DFT results

Compound & Symmetry & Functional & Calculated band gap E_g [eV] & lab value \\
\hline
Mo1 P2 & C2/m & HSE06 & 0.00 & Mo1 P2 (orthorhombic Cmc21): band gap = 0 eV (metallic, no gap) \\
Sr2NiIrO6 & P1 & GW (G0W0 from r²SCAN) & 1.39 & - \\